DFT results

PBEsol+SOC gives ZrMn6Ge6 (P6/mmm) (spins parallel) a density of states within about 0.4 eV of the Fermi level of 0.590 states/eV per atom, a largest spin moment on one atom of 2.010 μB and a largest orbital moment on one atom, in size of 0.024 μB. As measured, ZrMn6Ge6 (P6/mmm) has an ordered moment of 2.15 μB (for Mn, 2 K, neutron powder diffraction).